{"compound": "hexagonal La2O3", "space_group": "No. 164", "method": "r2SCAN, quasi-harmonic to first order, at constant pressure", "r2SCAN-calculated heat capacity Cp at 300 K [J/(mol K)]": 111.0, "experiment": "heat capacity = 108.8 J/(mol K) (298.15 K, evaluated compilation)"}